DFT results

ScHfP2(10-10) slab (space group #166), 5.3 Å thick
functional: r2SCAN+SOC
remark: doubtful: it includes the strain energy of another functional's geometry
surface energy: 2.10 J/m²

GaRuF6 (space group R-3)
functional: r2SCAN and HSE06
strongest infrared line: 536 cm-1
strongest infrared line's intensity: 1094 km/mol
total infrared intensity: 2482 km/mol
highest polar longitudinal frequency: 655 cm-1

interface between YTe and GaN(0001)
functional: r2SCAN with HSE06 band edges
remark: this method failed its lab check
electron barrier: 0.02 eV
hole barrier: 3.13 eV

Ca4CuAu3 (space group #25)
functional: r2SCAN
absorption of a small sphere in water (400 to 700 nm): 35 μm²/μm³
absorption of a small sphere in water (700 to 1350 nm): 7.0 μm²/μm³

MnPdCu4 (space group C2/m)
functional: r2SCAN
magnetisation: 0.69 T
spin polarisation at Fermi level: -17 %

amorphous Ta0.2857O0.7143, C_i defect
functional: HSE06
remark: this method failed its lab check; a learned potential made the glass; often metastable
standard deviation over sites of the transition level above valence band (+1/0): 0.35 eV
standard deviation over sites of the transition level above valence band (0/-1): 0.23 eV
standard deviation over sites of the transition level above valence band (+1/-1): 0.26 eV
standard deviation over sites of the transition level above valence band (-1/-3): 0.19 eV

FePO4 (space group #5)
functional: r2SCAN+U
magnetic moment: 0.00 μB per atom

Th8HfS17 (space group C2/m)
functional: r2SCAN
volume: 24.3 Å³ per atom

Mg3Zr3N (space group Fd-3m)
functional: r2SCAN
nearest neighbours (Zr–N): 2.35 Å
nearest neighbours (Mg–Mg): 2.78 Å

Ti2WCu (space group P4/mmm)
functional: PET-OMAD-S (machine-learned potential)
remark: without LO-TO splitting
highest zone-center phonon: 286 cm⁻¹

Y2NpPuO8 (space group #47)
functional: r2SCAN shifted to the HSE06 gap
calculated onset above band gap: 0.27 eV
onset of direct absorption at 10 per μm: 1.92 eV
efficiency of an ideal solar cell 0.5 μm thick by direct absorption: 20.6 %

cubic KMgF3(100) on top of orthorhombic perovskite NaMgF3(101)
functional: r2SCAN+rVV10
work of separation: 1.40 J/m²
shortest distance across: 1.98 Å
interface dipole: 0.512 eV

wurtzite GaN, (Ga_i–Cd_Ga) defect complex
functional: HSE06
binding energy (positive if they attract) (Cd_Ga(-1) + Ga_i(+3) → Cd_Ga–Ga_i(+2)): 2.40 eV
binding energy (positive if they attract) (Cd_Ga(-1) + Ga_i(+1) → Cd_Ga–Ga_i(0)): 0.94 eV

FeSi2 (space group #64), holes
functional: r2SCAN + SOC
remark: The undoped crystal's own electrons and holes change the coefficient by 10 μV/K or more up to 10¹⁹ per cm³ at 900 K, and the second set's often at heavier doping and lower temperature too. Those values hang on the gap, and on giving electrons and holes the same relaxation time. HSE06 gives these bands a gap of 1.60 eV
Seebeck coefficient at 600 K (doping 1e+18 per cm³): 625 μV/K
Seebeck coefficient at 600 K (doping 1e+19 per cm³): 431 μV/K
Seebeck coefficient at 600 K (doping 1e+20 per cm³): 257 μV/K
Seebeck coefficient at 600 K (doping 1e+21 per cm³): 122 μV/K

B2SiGe3P2 (space group C2)
functional: r2SCAN+SOC
remark: doubtful: it includes the strain energy of another functional's geometry
formation energy: -0.07 eV per atom

CaAu2O4 (space group I41/a), Cl on O's site
functional: DD-RSH-CAM
transition level above valence band (+1/0): 3.01 eV
transition level below conduction band (+1/0): 1.15 eV
transition level above valence band (0/-1): 3.45 eV
transition level below conduction band (0/-1): 0.71 eV

Rb3CuO2 (space group P21/c)
functional: an optimally tuned hybrid (PBE-based, with a spin-orbit correction)
calculated excess of the least direct gap over the band gap, by the optimally tuned hybrid: 0.00 eV

V3RuIr6 (space group P21/m)
functional: r2SCAN
electrons per atom (filled shells, V 3d): 3.9
band centre from the Fermi level (filled shells, V 3d): -2.28 eV
electrons per atom (filled shells, Ru 4d): 7.2
band centre from the Fermi level (filled shells, Ru 4d): -3.35 eV
electrons per atom (filled shells, Ir 5d): 7.9
band centre from the Fermi level (filled shells, Ir 5d): -3.76 eV

WRhPt (space group #44)
functional: PBEsol
lowest optical phonon at the zone centre (negative if imaginary): 119.7 cm⁻¹
electron-phonon coupling constant λ: 0.388
electrons' mean free path at 300 K: 8.735 nm

TaGeSe2 (space group #187)
functional: LDA
density of states within about 0.2 eV of the Fermi level: 0.427 states/eV per atom
mean Fermi velocity: 4.320 10⁵ m/s

SrNb2O3(PO4)2(0001) slab (space group #166), terminated by a half layer of Sr over O, from the bulk band edges
functional: HSE06
surface electron affinity: 3.05 eV

In15IrTaV15O64 (space group P1)
functional: HSE06
calculated band gap with spin-orbit coupling: 1.69 eV

Pb2ZrTiO6 (space group #160)
functional: r2SCAN
largest Pockels coefficient: 20.3 pm/V
largest n3r: 303 pm/V
largest n3r over the permittivity along the field: 7.45 pm/V

LiSc12(NH)(NH2)5F30 (space group #1)
functional: r2SCAN
formation energy: -3.09 eV per atom

CsYbCoS3 (space group #63)
functional: r2SCAN+rVV10
largest spin moment within a sphere: 2.27 μB
best other order less best altermagnet: -13 meV per magnetic atom

cubic CaS(100)/tetragonal AlGaAs2(001) [zincblende (100)] interface
functional: r2SCAN+rVV10 with HSE06 band edges
valence offset (film less substrate): -1.71 eV
conduction offset (film less substrate): -0.0609 eV

monoclinic Ga2S3, P = 2 GPa
functional: PBEsol
remark: without LO-TO splitting
highest zone-center phonon: 399 cm⁻¹
measured: Ga2S3 (Cc) at ambient pressure: highest zone-centre phonon 411 cm⁻¹ (powder, infrared spectroscopy)

monoclinic NbAs2(20-1) on top of tetragonal Li2CN2(100)
functional: r2SCAN+rVV10
remark: this method failed a lab check: work of separation
work of separation: 0.490 J/m²

MnGe2O6 (space group #136)
functional: r2SCAN+U
formation energy: -1.89 eV per atom

Ti2PtIn (space group #123)
functional: r2SCAN
Neel temperature: 166 K
mean field temperature: 344 K
magnon bandwidth: 470 meV

NaCuHfSeS2 (space group #63)
functional: r2SCAN
calculated least direct gap with spin-orbit coupling: 0.69 eV

WReC2 (space group #166)
functional: r2SCAN
density: 13.68 g/cm³
energy above competing phases: 744 meV/atom
cohesive energy: 7.06 eV/atom
states at Fermi level: 0.44 per eV per atom